crystal	space group	case	method	remark	result	measured
Mg2BiBr	R-3m	-	r²SCAN	-	density 4.84 g cm⁻³; energy relative to competing phases 124 meV per atom; cohesive energy (E_coh) 2.48 eV per atom	-
CsBOF₂	Cmc2₁, orthorhombic	-	HSE06	-	calculated bandgap energy 7.05 eV	-
manganese tantalum fluoride MnTaF₇	Imma, orthorhombic	-	r²SCAN+U	-	V/N 17.3 A^3/atom	-
SbAsF₆	Fdd2, orthorhombic	-	PBEsol, for one domain at 0 K	-	magnitude of the longitudinal piezoelectric coefficient d33 along c 4.9 pC/N	-
Fe₃O₂F₅	C2, monoclinic	-	r²SCAN+U	-	calculated bandgap energy 2.68 eV	-
TiMo5P2	I222	-	r²SCAN	-	current spin polarization (I_maj − I_min)/(I_maj + I_min) 0.0 %; smallest unscreened plasma frequency for any polarisation direction 1.96 eV; maximum directional plasma frequency ωp,max 2.70 eV; resistivity–MFP product 21.7 10⁻¹⁶ Ω m²; minimum ρλ over the transport axes 17.2 10⁻¹⁶ Ω m²; resistivity–mean free path product along the least favorable axis 31.1 10⁻¹⁶ Ω m²	-
cobalt chromium rhodium sulfide Co₂Cr₃RhS₈	R3̄m, rhombohedral	-	r²SCAN	-	ΔEf -0.85 eV per atom	-
YPt₂Al₂ intermetallic	P4/nmm, tetragonal	-	r²SCAN	-	density 9.74 g cm⁻³; cohesive energy (E_coh) 5.74 eV per atom; electronic density of states at the Fermi level N(EF) 0.574 per eV per atom	-
Y2GeI2	R-3m	-	GGA-PBE	-	density 4.66 g cm⁻³; energy relative to competing phases -47 meV per atom; cohesive energy (E_coh) 4.21 eV per atom	-
magnesium zinc oxide MgZnO₂	P4̄m2, tetragonal	-	GGA-PBEsol	-	bulk modulus B0 133 GPa	-
Ge2SbInS5	P3m1	sheet, 1 layer	rVV10	-	energy of cleavage 0.38 J m-2	-
lithium titanium sulfide Li₂TiS₃	C2/m, monoclinic	-	HSE06	-	calculated lowest direct bandgap 1.74 eV	-
NiCrF6	R-3	-	r²SCAN	-	density 4.09 g cm⁻³; energy relative to competing phases -47 meV per atom; cohesive energy (E_coh) 4.25 eV per atom	-
Pt3Cu3SnSb	Pmm2	-	SevenNet-l3i5 (machine-learned potential)	-	ΔEf -0.18 eV per atom	-
Cu2P2O7	C2/m	-	r²SCAN	-	V/N 14.9 A^3/atom	Cu2P2O7 (C2/c): volume = 10.97 Å³/atom (diffraction)
Pt₂BrCl₃	P1, triclinic	-	r²SCAN+D4	-	ΔEf -0.48 eV per atom	-
D022 VAl₃	-	+1.5% uniaxial strain along [110]	LDA	doubtful	DOS near EF (about ±0.2 eV) 0.200 states/eV per atom	-
VAlNAs	P3m1, trigonal	-	MACE-MPA-0 (machine-learned potential)	doubtful: it relaxed to a cell whose proportions differ from the given one's by over 8%	elastic modulus C44 44.32 GPa; Poisson's ratio νH in the Hill approximation 0.357; aggregate compressional wave velocity VP 5.774 km/s; shear sound speed (polycrystalline) 2.726 km/s; Debye temperature (elastic) 365.9 K	-
cubic Na3SbSe4	I-43m	+1% biaxial strain in the (001) plane	HSE06@PBE	-	calculated bandgap energy 2.00 eV	-
rock-salt CsCl	Fm-3m	-	GGA-PBEsol	-	shear sound speed (polycrystalline) 1.404 km/s; Debye temperature (elastic) 135.4 K	CsCl (CsCl structure, Pm-3m): transverse speed of sound = 1.585 km/s (polycrystal, derived from elastic constants and density, VRH average), Debye temperature = 168 K (from elastic constants, near 0 K)
Al₂BAs₃	I4̄m2, tetragonal	-1.5% biaxial strain in the (110) plane	GGA-PBEsol	without LO-TO splitting	highest Γ-point phonon frequency 588 cm⁻¹	-
potassium platinum carbide K₂PtC₂	P3̄m1, trigonal	+4.5% biaxial strain in the (11-20) plane	optB88-vdW	-	lowest optical-branch frequency at the BZ center (negative for an imaginary mode) 56.98 cm⁻¹	-
molybdenum platinum germanide MoPtGe	Pnma, orthorhombic	-	r²SCAN	-	magnetization M 0.00 μ_B/atom	-
calcium palladium germanide CaPd₂Ge₂	I4/mmm, tetragonal	-	GGA-PBEsol	-	unit-cell edge length a 4.254 angstrom; lattice parameter c 10.16 angstrom; density 7.192 g cm⁻³; average nearest-neighbor distance 2.642 angstrom	a = 4.322, c = 9.967 Å (ThCr2Si2-type tetragonal, 300 K, powder XRD)
SrIBr	Pnma	-	r²SCAN+rVV10	-	ΔEf -2.17 eV per atom	-
NaCl-type SnAs	-	+2% uniaxial strain along [001], other dimensions held	GGA-PBEsol	-	DOS near EF (about ±0.2 eV) 0.320 states/eV per atom; average band velocity magnitude at EF 14.73 10⁵ m/s; Drude plasma energy ħω_p averaged over directions 8.791 eV; free-carrier plasma energy in the ab plane 8.871 eV; ħω_p,c 8.628 eV; mean ρ0 × λ over crystal directions 9.342 10⁻¹⁶ Ω m²	-
α-Al	-	+1% biaxial strain in the (001) plane	GGA-PBE	doubtful	E_strained − E_unstrained 2.267 meV per atom	-
aluminum scandium indium nitride Al₂ScInN₄	P2/m, monoclinic	+0.8% uniaxial strain along [001]	r²SCAN	doubtful	orientationally averaged effective hole mass (harmonic average) 0.576 m_e	-
aluminum indium nitride AlIn₃N₄	Cm, monoclinic	-	GGA-PBEsol	-	mean interatomic distance between indium and its 4 nearest neighbouring atoms 2.145 angstrom; mean interatomic distance between aluminum and its 4 nearest neighbouring atoms 1.954 angstrom	-
TaSeS	R3m, rhombohedral	-	LDA	-	magnetization M 0.00 μ_B/atom	-
Tl₂Se₃Cl₂	C2, monoclinic	-	r²SCAN	-	high-frequency dielectric constant ε∞ 6.16	-
NiPtAl4	I41/amd	-	r²SCAN	-	ΔEf -0.70 eV per atom	-